Compound  Space group  System  Method  V/N [Å^3/atom]  measured
Y3CoPd  C2/m  -  r²SCAN  23.6  -
two-layer pseudowollastonite (monocalcium silicate)  -  -1.2% [001] uniaxial strain  rigid-ion Morse (force field)  13.4  unstrained CaSiO3 (C2/c): volume = 13.27 Å³/atom (diffraction)
trigonal In3NAs2  P3m1, no. 156  -  MS0  24.0  -
B2Al3As5  I-4m2  -  GGA-PBEsol  18.8  -